Simulation summary

At the PET-OMAD-S (machine-learned potential) level, Al2PAs (I-42d) (remark: without LO-TO splitting) shows a top zone-centre optical mode of 419 cm-1.
According to PET-OMAD-S (machine-learned potential), sulvanite Cu3NbS4 (remark: without LO-TO splitting) has a top zone-centre optical mode of 422 cm-1. In the lab, it shows a highest zone-centre phonon of 440 cm⁻¹ (infrared reflectivity).
According to PBEsol, HgMn (#221) (cell parameters taken from MnPd) (remark: without LO-TO splitting) has a top zone-centre optical mode of 225 cm-1.
At the PBEsol level, TlAlPAs (Pmm2) (on the lattice of InAlPAs) (remark: without LO-TO splitting) shows a top zone-centre optical mode of 420 cm-1.